{"formula": "Al2InP2As", "sg": "I-4m2, No. 119", "xc": "SCAN", "remark": "doubtful", "electron effective mass [m_e]": 0.33}
{"formula": "HfLuO3F", "sg": "Pc, No. 7", "xc": "HSE06", "magnetic moment [μB/atom]": 0.00}
{"formula": "MgZnSe2", "sg": "R-3m", "case": "-1.2% uniaxial strain along [0001]", "xc": "GGA-PBEsol", "shear modulus (Hill average) [GPa]": 34.72, "Young's modulus (Hill average) [GPa]": 90.22, "elastic constant C11 [GPa]": 123.8, "elastic constant C12 [GPa]": 53.96, "elastic constant C13 [GPa]": 45.93}
{"formula": "cristobalite-type BPO4", "sg": "I-4", "case": "-1.6% biaxial strain in the (001) plane", "xc": "GGA-PBEsol", "static dielectric constant": 4.9}
{"formula": "rock-salt LuS", "sg": "Fm-3m", "xc": "r²SCAN", "elastic Debye temperature [K]": 298.2}
{"formula": "TiTlF4", "sg": "Imma, No. 74", "xc": "r²SCAN", "density [g/cm³]": 5.15, "energy above competing phases [meV/atom]": 51, "cohesive energy [eV/atom]": 4.78}
{"formula": "AlNaTe2", "sg": "Pna2_1, No. 33", "xc": "r2SCAN+rVV10", "volume [Å³/atom]": 31.5}
{"formula": "antiferroelectric sodium cyanide", "xc": "r²SCAN", "electronic permittivity": 2.20, "lowest optical vibration [cm⁻¹]": 62, "highest vibration at Γ, with the longitudinal shift [cm⁻¹]": 2155, "frequency of Na in step with its own copies [cm⁻¹]": 162}
{"formula": "alpha-titanium", "sg": "P6_3/mmc, No. 194", "case": "-2.4% (0001) biaxial strain, out-of-plane dimension fixed", "xc": "GFN1-xTB (tight binding)", "lowest optical phonon at the zone centre (negative if imaginary) [cm⁻¹]": 152.6}
{"formula": "B20 SnRh", "xc": "r²SCAN", "shear modulus [GPa]": 63, "Young's modulus [GPa]": 166}
{"formula": "SrMg2Bi2", "sg": "P-3m1", "xc": "GGA-PBEsol", "remark": "without LO-TO splitting", "highest zone-center phonon [cm-1]": 226}
{"formula": "LiGaSe2", "sg": "Pna21", "experiment": "density = 4.24 g/cm³ (single crystal, calculated from X-ray cell)", "xc": "r2SCAN+rVV10", "density [g/cm³]": 4.22, "energy above competing phases [meV/atom]": -73, "cohesive energy [eV/atom]": 3.55}
{"formula": "beta-InCl", "sg": "Cmcm", "case": "gap: HSE06, wavelength: 589, thickness: 500", "xc": "r2SCAN+rVV10 with independent particles and HSE06's gap, at long wavelengths", "long-wave refractive index by independent particles": 2.25, "long-wave birefringence by independent particles": 0.094}
{"formula": "Al2Fe3", "sg": "R-3m, No. 166", "xc": "r²SCAN", "density [g/cm³]": 5.96, "cohesive energy [eV/atom]": 4.37, "states at Fermi level [per eV per atom]": 0.73}
{"formula": "ZnCdS2", "sg": "Pna2_1, No. 33", "xc": "r2SCAN+rVV10", "density [g/cm³]": 4.57, "energy above competing phases [meV/atom]": 4, "cohesive energy [eV/atom]": 3.17}
{"formula": "K2NiF4-type potassium tetrafluorocobaltate(II)", "experiment": "density = 3.22 g/cm³", "xc": "r²SCAN", "density [g/cm³]": 3.30, "energy above competing phases [meV/atom]": -11, "cohesive energy [eV/atom]": 4.14}
{"formula": "Sn2TiGeO8", "sg": "P-1, No. 2", "xc": "GGA-PBEsol", "volume [Å³/atom]": 11.0}
{"formula": "NaLi3H4", "sg": "Pm-3m", "xc": "GGA-PBEsol", "volume [Å³/atom]": 9.6}
{"formula": "zirconium triselenide", "sg": "P2_1/m, No. 11", "case": "2D sheet, 2 ML", "xc": "PBE+D3(BJ)", "cleavage energy [J/m2]": 0.45}
{"formula": "SiPN3", "sg": "C2/m, No. 12", "xc": "r²SCAN", "electronic permittivity by r2SCAN": 5.09}
{"formula": "TiAgAl2", "sg": "P4/mmm", "xc": "GGA-PBEsol", "lattice constant a [Å]": 4.067, "lattice constant c [Å]": 3.800, "density [g/cm³]": 5.539, "mean distance to the nearest neighbour [Å]": 2.783}
{"formula": "ZrTa2C3", "sg": "Pmmn", "case": "(010) surface, 4.6 Å film", "xc": "GGA-PBE", "mean distance to the nearest neighbour [Å]": 2.185, "distance between the film's outermost nuclei [Å]": 2.330, "shortest distance between two atoms [Å]": 2.127}
{"formula": "TiGeSb", "sg": "P4/nmm, No. 129", "xc": "phonons alone in r2SCAN, at 300 K", "mean free path of electrons at 300 K in r2SCAN [nm]": 7.5}
{"formula": "BN", "sg": "F-43m", "case": "+1% biaxial strain in the (001) plane", "experiment": "unstrained BN (zincblende, F-43m): density = 3.49 g/cm³ (ceramic, sintered compact)", "xc": "GGA-PBEsol", "density [g/cm³]": 3.459, "mean distance to the nearest neighbour [Å]": 1.570, "shortest distance from B to its first shell of neighbours [Å]": 1.570, "longest distance from B to its first shell of neighbours [Å]": 1.570, "strain normal to the (001) plane [%]": -0.463}
{"formula": "cubic indium arsenide", "sg": "F-43m, No. 216", "case": "uniaxially strained by -1.5% along [111]", "xc": "GGA-PBE", "lowest optical phonon at the zone centre (negative if imaginary) [cm⁻¹]": 202.8}
{"formula": "NaGe2HO", "sg": "P-3m1, No. 164", "xc": "r2SCAN+rVV10", "density [g/cm³]": 3.65, "energy above competing phases [meV/atom]": 156, "cohesive energy [eV/atom]": 3.61}
{"formula": "NiHf", "case": "(001) thin film, approximately 8 Å thick, with Zr on the outermost Hf sites", "xc": "GGA-PBEsol", "density of states within about 0.2 eV of the Fermi level [states/eV per atom]": 0.850}
{"formula": "C14 Fe2Mo", "xc": "r²SCAN", "density [g/cm³]": 8.81, "energy above competing phases [meV/atom]": 141, "cohesive energy [eV/atom]": 4.85, "states at Fermi level [per eV per atom]": 0.70}
{"formula": "Li3CsCl4", "sg": "I-4m2, No. 119", "xc": "PET-MAD, harmonic (on a structure that the potential relaxed and DFT didn't)", "lowest optical phonon at Γ (negative if imaginary) by a learned potential [cm⁻¹]": 59, "highest phonon at Γ without the LO shift by a learned potential [cm⁻¹]": 401, "lowest phonon among the waves that double the cell (negative if imaginary) by a learned potential [cm⁻¹]": 28, "most imaginary phonon (negative, or 0 if there is none) by a learned potential [cm⁻¹]": 0, "top of the phonon spectrum by a learned potential [cm⁻¹]": 414, "mean phonon frequency by a learned potential [cm⁻¹]": 190}
{"formula": "K2Tl2SiTe4", "sg": "C2/c", "xc": "r2SCAN+rVV10", "formation energy [eV/atom]": -0.61}
{"formula": "Zn5Ce", "sg": "P6/mmm, No. 191", "experiment": "volume = 18.06 Å³/atom (diffraction)", "xc": "r²SCAN", "volume [Å³/atom]": 17.4}
{"formula": "ScLiBr4", "sg": "Pmc2_1, No. 26", "xc": "r²SCAN", "electronic permittivity by r2SCAN": 3.78}